Tables give the first ionization potential of Ru as 7.36 eV. The first ionization potential of Fe is 7.90 eV. W has a first ionization potential of 7.86 eV. The element Ho has a first ionization potential of 6.02 eV.